Computed values

With r²SCAN, we obtain for MgV2Rh4Pd5 in P4/mmm a B0 of 205 GPa. Calculations on LiMg2TcN4 in Pna21 with r²SCAN yield a ΔEf of -0.7 eV per atom. With WC, we obtain for Ta4MoWCo2 in P4/mmm a magnetic moment of 0.3 Bohr magnetons per atom. Calculations on Ba2BeH6 in P3m1 with r²SCAN yield a density ρ of 3.37 g/cm^3 and an E_coh of 2.95 eV per atom. Calculations on the (010) surface of NaNO2 in Imm2 (8.1 Å film) with GGA-PBEsol yield a surface energy of 0.4 J m-2. With r2SCAN+U, we obtain for Ag2V2F15 in C2/m a ΔEf of -2.2 eV per atom. With r²SCAN, we obtain for KPdRhF6 in Pmmm a maximum local moment m_max of 1.25 μ_B, a μ0M of 0.00 T and a ferromagnetic stabilization energy relative to the lowest competing magnetic order of -149 meV per magnetic atom. With r2SCAN+rVV10, we obtain for Si2H2S in Cmcm a density ρ of 1.67 g/cm^3, an E_compound − E_competing phases of 87 meV/atom and an E_coh of 3.63 eV per atom. Calculations on ZrRhSb in F-43m with r2SCAN+rVV10 yield a density ρ of 8.48 g/cm^3, an E_compound − E_competing phases of -296 meV/atom and an E_coh of 6.00 eV per atom. Calculations on SrSmO(BO3) in R32 with r²SCAN yield a density ρ of 5.32 g/cm^3. Calculations on AgScS2 in Fd-3m with HSE yield a ΔEf of -1.4 eV per atom. With GGA-PBEsol, we obtain for NiGa2 in P-3m1 (remark: doubtful: the cell is unstable against strain in DFT) a C11 of 124.0 GPa, a C12 of 114.7 GPa, a C13 of 72.81 GPa, a C33 of 244.5 GPa and a C44 of 6.02 GPa. Measurements on Zn (P63/mmc) find a resistivity of 5.9 μΩ cm (hexagonal, single crystal, in the basal plane, 298 K), a resistivity of 6 μΩ cm (along c, heading says room temperature, text says near 0 C) and an electron–phonon coupling constant of 0.38 (by McMillan's formula, from measured Tc with mu* = 0.13). Calculations on hexagonal close-packed Zn with r²SCAN yield a basal-plane resistivity due to electron-phonon scattering at 300 K of 5.603 micro-ohm cm, a ρph(300 K) along c of 6.503 micro-ohm cm, an e-ph coupling constant of 0.434 and an electron mean free path (EMFP) at 300 K of 16.99 nm. Calculations on Ti2Si2SbTe in P4mm with phonons alone in PBEsol, at 300 K yield a 300 K mean free path of conduction electrons of 11.1 nm. Calculations on ThB2C2 in P4/mbm with r²SCAN yield a ΔEf of -0.5 eV per atom. Calculations on CsRbPt in Pnma with r²SCAN yield an average volume per atom of 38 A^3/atom. Calculations on rock-salt YBi with GGA-PBE yield an average volume per atom of 32 A^3/atom. With r²SCAN, we obtain for AgAuBr2 in C2 a density ρ of 6.61 g/cm^3, an E_compound − E_competing phases of 36 meV/atom and an E_coh of 2.52 eV per atom. With SCAN, we obtain for PtAu in P4/mmm (remark: doubtful) an electronic DOS in a window of about ±0.4 eV centered on the Fermi energy of 0.769 states/eV per atom. In the lab, KFeO2 (Pbca) shows an ordered moment of 3.91 μB (for Fe, neutron powder diffraction). With GGA-PBE, we obtain for KFeO2 in I-42d a maximum local moment m_max of 3.20 μ_B, a μ0M of 0.00 T and a ferromagnetic stabilization energy relative to the lowest competing magnetic order of -640 meV per magnetic atom. In experiments on unstrained Mg2Si (Fm-3m), the volume is 21.34 Å³/atom (diffraction). Calculations on Mg2Si in Fm-3m (+2% uniaxial strain along [111]) with RPBE yield an average volume per atom of 22 A^3/atom. Experimentally, unstrained SiC (cubic 3C zincblende, F-43m) has a band gap of 2.4 eV. With PBE0, we obtain for zinc-blende SiC (ε_[110] = -1%, uniaxial) a calculated energy band gap of 2.9 eV. With r²SCAN, we obtain for MgZrN2 in I41/amd a density ρ of 5.21 g/cm^3, an E_compound − E_competing phases of -112 meV/atom and an E_coh of 5.85 eV per atom. Calculations on Sc2GaAl3N6 in C2/m with GGA-PBE yield an ε(0) of 37.